The element boron has an electron affinity of 0.28 eV. The measured electron affinity of platinum is 2.13 eV. Beryllium has no positive electron affinity: its atomic anion is unbound. The electron affinity of the zirconium atom is 0.43 eV. For tellurium, the electron affinity is 1.97 eV. Lanthanum has an electron affinity of 0.56 eV.